Q: What does DFT (r2SCAN) give for copper nitrate (Cu(NO₃)₂) [P2₁/c]?
A: The magnetization M is 0.00 μ_B/atom.

Q: What does DFT (PBE) give for Mn2Au4ZnAl [P4/mmm]?
A: The formation energy is -0.19 eV atom⁻¹.

Q: What does r²SCAN+rVV10 give for silver periodate (AgIO₄) [I4̄2m]?
A: The density ρ is 5.42 g/cc, the energy relative to competing phases is 203 meV atom⁻¹ and the energy of cohesion is 2.78 eV atom⁻¹.
Experimentally, AgIO4 (I41/a) has a density of 5.57 g/cm³.

Q: What does DFT (PBEsol) give for Au₄GaSn₃Sb [R3m]?
A: The density ρ is 11.14 g/cc and the electronic DOS g(E_F) is 0.42 per eV per atom.

Q: What does DFT (PBEsol) give for LiCu₂Al [Fm3̄m]?
A: The density ρ is 5.426 g/cc, the avg. NN distance r_NN is 2.520 Å, the lattice constant a is 5.820 Å and the ⟨d⟩ from the Al site to its 8 NNs is 2.520 Å.

Task: estimate the r²SCAN+rVV10 with independent particles and HSE06's gap, where absorption reaches 1 per μm result for BaYCuSe₃ [Cmcm] (gap: HSE06, wavelength: 589, thickness: 500) (remark: by direct transitions alone, 0.72 eV above the indirect gap).
Answer: photon energy at which the absorption coefficient reaches 1 μm⁻¹ 2.50 eV

Task: estimate the DFT (r2SCAN) result for EuRu4P12 [Im-3].
Answer: maximum local moment m_max 6.65 μB, magnetisation μ_0M 0.30 T, absolute DOS spin polarization at E_F 50 % and energy of the lowest non-ferromagnetic order relative to the ferromagnetic state 7 meV per magnetic atom
In the lab, EuRu4P12 (Im-3) shows a saturation moment per atom of 0.35 μB (filled skutterudite, single crystal, 2 K, near saturation at 0.3 T).

Q: What does DFT (r2SCAN) give for AgCu2Al [P-3m1]?
A: The lowest zone-center optical phonon frequency (negative if imaginary) is 68.92 cm⁻¹.

Task: estimate the rev-vdW-DF2 result for Th₂SbP₂ [P4/nmm].
Answer: density ρ 8.54 g/cc, energy relative to competing phases 35 meV atom⁻¹ and electronic DOS g(E_F) 0.45 per eV per atom

Q: What does DFT (r2SCAN) give for magnesium tetraphosphide (MgP₄) [P2₁/c]?
A: The density ρ is 2.49 g/cc, the energy relative to competing phases is -111 meV atom⁻¹ and the energy of cohesion is 3.45 eV atom⁻¹.
When MgP4 (P21/c) is measured, the density is 2.56 g/cm³ (CdP4 type, powder, directly measured density).

Task: estimate the DFT (PBEsol) result for boron antimonide (BSb) [F4̄3m].
Answer: static relative permittivity 12.0

Task: estimate the DFT (PBEsol) result for B20 cobalt monosilicide (under 1.5 GPa pressure) (remark: without LO-TO splitting).
Answer: maximum zone-center phonon frequency (no LO-TO splitting) 445 cm⁻¹
Measurements on CoSi (P213) at ambient pressure find a highest zone-centre phonon of 420 cm⁻¹ (single crystal, infrared reflectivity).

Q: What does PET-MAD-S 1.6 (machine-learned potential) give for rhombohedral aluminum carbide (ε_biax = +1% in the (0001) plane)?
A: The cell volume per atom is 11.7 Å^3/atom.
When unstrained Al4C3 (R-3m) is measured, the volume is 11.42 Å³/atom (diffraction).

Q: What does DFT (r2SCAN) give for NbRh₃ [Pm3̄m]?
A: The λ_e-ph is 0.257 and the conduction-electron mean free path at 300 K is 13.18 nm.

Q: What does DFT (r2SCAN) give for Mg3BN3 [P63/m]?
A: The cell volume per atom is 10.1 Å^3/atom.
Experiment gives Mg3BN3 (P63/mmc) a volume of 12.46 Å³/atom (diffraction).

Q: What does DFT (r2SCAN) give for KBH4S4 [Cc]?
A: The formation energy is -0.52 eV atom⁻¹.